Compound, Space group, System, Theory, Remark, Result, lab value
ordered W0.2Mo0.8Rh, #123, -, PET-OMAD-S (machine-learned potential), -, elastic constant C44 171.1 GPa; Poisson's ratio (Hill average) 0.273, -
Mg2Zn2SSe3, #160, -, r²SCAN, -, density 3.947 g/cm³; mean distance to the nearest neighbour 2.464 Å; lattice constant a 4.045 Å; lattice constant c 39.93 Å; mean distance from the Mg site to its 4 nearest neighbours 2.520 Å, -
Co5Ga, C2/m, -, GGA-PBEsol, -, "plasma energy (carriers by spin, majority) 4.3 eV; states at Fermi level (carriers by spin, majority) 0.20 per eV per atom; electron phonon coupling lambda (carriers by spin, majority) 0.11; transport electron phonon coupling (carriers by spin, majority) 0.12; plasma energy (carriers by spin, minority) 2.4 eV; states at Fermi level (carriers by spin, minority) 0.90 per eV per atom", -
Cs2Ga2TeS3, #8, -, r²SCAN+rVV10, -, hole mass (at 20° from the normal to the bc plane) 0.44 m_e; hole mass (along b) 2.5 m_e; hole mass (at 20° from c) 2.7 m_e, -
SrLuIO6, #163, -, r²SCAN, -, volume 15.1 Å³/atom, -
SrSi7N10, #7, "H interstitial defect (H_i), growth conditions most conducive to defect formation", r²SCAN with HSE06 band edges, -, formation energy with Fermi level in mid gap 1.01 eV, -
Cs3Nb2Se11, #14, -, r²SCAN+rVV10, -, energy above hull 0.0 meV/atom; cohesive energy 3.78 eV/atom; density 4.61 g/cm³, -
CuGaW2O8, #15, -, HSE, -, highest zone-centre vibration of the computed cell 925.0 cm⁻¹, -
C12H20N12Na2NiO18, #2, -, r²SCAN+rVV10, -, distance to the next valence band 0.20 eV, -
CrB-type ScSi, -, T/K = 600, r²SCAN, -, median free path (heat carriers) 23 nm; median speed (heat carriers) 4.1 km/s; median lifetime (heat carriers) 5.2 ps, -
crystalline ZrC on amorphous HfSiO4 with 7 O/nm² between them, -, -, r²SCAN, a learned potential made the glass; this method failed its lab check, effective work function 3.932 eV, -
C15 TiCo2, -, "Rh substitutional on Ti (Rh_Ti), 1-in-8 replacement", HSE, "doubtful: the average over energy may be far from the value at the Fermi level itself, and can even change the other way", density of states within about 0.4 eV of the Fermi level 0.751 states/eV per atom, -
Mg4Pt2In5, #10, -, r²SCAN, -, nearest neighbours (Mg–Pt) 2.67 Å; nearest neighbours (Pt–In) 2.77 Å; nearest neighbours (In–In) 3.03 Å, -
TlBr5, Cm, -, r²SCAN+rVV10, -, mean Bader charge (Tl) 0.74 e; mean Bader charge (Br) -0.15 e, -
ZnGa2S4, #164, with the lattice vectors of ZnIn2S4, rev-vdW-DF2, doubtful: the gap is so narrow that the bands may be inverted, hole mass (harmonic mean over directions) 0.456 m_e, -
ordered Mg0.75Zn0.25O, #123, vacancy on the Zn sublattice (V_Zn), r²SCAN with HSE06 band edges, further charges may be stable, unpaired electrons (charge -1) 1; unpaired electrons (charge -2) 0.00, -
CaMg5P4, #164, +0.8% isotropic strain within the (0001) plane, GGA-PBEsol, -, lowest optical phonon at the zone centre (negative if imaginary) 89.45 cm⁻¹; mean electronic relative permittivity 8.788; long-wavelength refractive index (mean over directions) 2.964; birefringence (extraordinary less ordinary index) 0.104, -
Ca2Au2Bi, #65, -, r²SCAN+rVV10, -, permittivity at 633 nm (ε1) 1.9; permittivity at 633 nm (ε2) 11, -
LaYSbBi, #160, uniaxially strained by -2% along [11-20], HISS+SOC, -, computed band gap 0.00 eV, -
Bi2MnPd3O8, #2, -, r²SCAN+U, -, shear modulus 54.0 GPa; Young's modulus 139 GPa; Poisson ratio 0.29; density 8.65 g/cm³; hydrostatic bulk modulus 106 GPa; universal anisotropy index 0.97, -
alpha-IrSn4, -, -, r²SCAN, -, computed band gap with spin-orbit coupling 0.00 eV, "IrSn4 (I41/acd): band gap 0 eV (a metal, no gap)"
Hf3BN2, #71, -2.25% isotropic strain within the (001) plane, r²SCAN+rVV10, -, volume 11.8 Å³/atom, -
SiGe7, P-4m2, at 4 GPa, DD-RSH-CAM, -, computed smallest direct gap 0.935 eV, -
Ru (0001)–W2C (101) interface, -, -, r²SCAN+rVV10, this method failed its lab check, work of separation 4.84 J/m²; work of adhesion (at most twice the metal's surface energy) 4.84 J/m²; contact angle 61 degrees, -
TeBr, #12, (1 0 0) face, r²SCAN+rVV10, -, surface energy 0.17 J/m2, -
Ca5AgGa4, #123, -, r²SCAN, -, bulk modulus 42 GPa, -
MgCu4Sb, #216, -, r²SCAN, -, density 7.58 g/cm³; energy above competing phases 122 meV/atom; cohesive energy 3.35 eV/atom; states at Fermi level 0.33 per eV per atom, -
Fr5AgSb2, R-3m, 121Sb Mössbauer spectrum, r²SCAN+rVV10, -, isomer shift against InSb (Sb) 0.72 mm/s; quadrupole coupling (Sb) -3.16 mm/s; field gradient Vzz (Sb) 7.21 ×10²¹ V/m²; field gradient's asymmetry (Sb) 0.00, -
Sr2Ca(BO3)2, C2/m, at 600 K, r²SCAN, -, lattice thermal conductivity 1.7 W/(m K); isotopically pure lattice thermal conductivity 1.7 W/(m K); lattice thermal conductivity in 100 nm grains 1.5 W/(m K); lattice thermal diffusivity 0.59 mm²/s; isochoric heat capacity 2.88 MJ/(m³ K); heat capacity weighted anharmonic linewidth percent of frequency 6.9, -
ZrMoCrN3, Imm2, -, r²SCAN, -, density of states within about 0.2 eV of the Fermi level 0.573 states/eV per atom, -
NiZr2Te4, #8, -, r²SCAN+rVV10, -, plasma frequency 1.25 eV; rms Fermi velocity 3.38 ×10⁵ m/s; resistivity times mean free path 114 ×10⁻¹⁶ Ω m²; lowest plasma frequency 1.01 eV; highest plasma frequency 1.43 eV; resistivity times mean free path along best axis 90.7 ×10⁻¹⁶ Ω m², -
HfWSe2Te2, P3m1, on the lattice of VWSe2Te2, LDA+SOC, -, computed band gap 0.00 eV, -